Computed values

Q: What does r²SCAN+rVV10 with HSE06 band edges give for P-421m BaSe3(100) on P-3m1 MgI2(0001), fit 2?
A: The ΔEv (BaSe₃ relative to MgI₂) is 0.931 eV and the ΔEc (BaSe₃ relative to MgI₂) is -1.35 eV.

Q: What does r²SCAN+rVV10 give for Ca₅Te₄Se (Immm, No. 71) (remark: without LO-TO splitting)?
A: The highest Γ-point phonon frequency is 223 cm^-1.

Task: estimate the PBEsol result for CdZn₃S₄ (R3m, No. 160) (at p = 3 GPa).
Answer: total (electronic + ionic) dielectric constant 8.8

Task: estimate the r2SCAN result for a (100) slab of SrCuTeF (P4/nmm, No. 129) (SrCuTeF termination above SrCuTeF).
Answer: outward shift δz of outer Sr atoms with respect to mid-slab -0.23 Å, outward shift δz of outer Cu atoms with respect to mid-slab -0.57 Å, outward shift δz of outer Te atoms with respect to mid-slab 0.26 Å and outward shift δz of outer F atoms with respect to mid-slab -0.04 Å

Q: What does PET-OMat-S+D3(BJ) (machine-learned potential) give for osmium tetraoxide (I-42m, No. 121) (at p = 1 GPa)?
A: The cell volume per atom is 15.4 A^3/atom.
In experiments on OsO4 (C2) at ambient pressure, the volume is 16.43 Å³/atom (diffraction).

Task: estimate the r2SCAN result for SrGaSn₅ (R-3m, No. 166).
Answer: formation energy per atom -0.22 eV atom⁻¹

Q: What does r2SCAN give for Ba₂Sr₂Pd (P4/mmm, No. 123)?
A: The number of 5p electrons per barium atom in filled states is 6.0, the EF-referenced center of mass of the occupied Ba 5p partial DOS is -14.28 eV, the number of 4d electrons per palladium atom in filled states is 9.7 and the EF-referenced center of mass of the occupied Pd 4d partial DOS is -2.84 eV.

Q: What does r2SCAN give for Hg₂Ge₂AsP₃ (C2, No. 5)?
A: The theoretical minimum direct energy gap is 0.09 eV and the bandgap calculated with spin–orbit coupling (SOC) is 0.08 eV.

Task: estimate the r²SCAN+rVV10 result for CdPuO2(TeO3)2 (C2/m).
Answer: magnetization M 0.17 μB per atom

Task: estimate the HSE06 result for Cd₂GeCl₆ (P-31m, No. 162).
Answer: theoretical band gap Eg 4.00 eV

Q: What does r²SCAN + SOC give for n-type conduction in TeSe₃O₉ (Cc, No. 9)?
A: The Seebeck coefficient at 300 K and a carrier concentration of 1e+18 cm⁻³ is -623 uV/K, the Seebeck coefficient at 300 K and a carrier concentration of 1e+19 cm⁻³ is -425 uV/K, the Seebeck coefficient at 300 K and a carrier concentration of 1e+20 cm⁻³ is -232 uV/K and the Seebeck coefficient at 300 K and a carrier concentration of 1e+21 cm⁻³ is -64 uV/K.

Task: estimate the r2SCAN result for CsK₃CdAsP (R3m, No. 160).
Answer: shear modulus 6 GPa and modulus of elasticity in tension 17 GPa

Task: estimate the vdW-DF3-opt1 result for Ba₆ZrSe₂S₆ (Fm-3m, No. 225).
Answer: enthalpy of mixing ΔH_mix from the Fm-3m end members Ba₆ZrS₈ and Ba₆ZrSe₈ 16.75 meV/atom

Q: What does r2SCAN give for Cu₂WO₄ (P-1, No. 2) (300 K)?
A: The 100 × F_cubic/F_harmonic at classical thermal displacements is 18 and the Wigner coherence term as a percentage of total κL is 30.

Task: estimate the r2SCAN result for BaNdCuO2(BO3) (P4bm).
Answer: B0 119 GPa

Q: What does r2SCAN give for WMoCr (P3m1, No. 156)?
A: The minimum molybdenum–chromium bond distance d_min is 2.60 Å, the minimum tungsten–chromium bond distance d_min is 2.60 Å and the minimum tungsten–molybdenum bond distance d_min is 2.66 Å.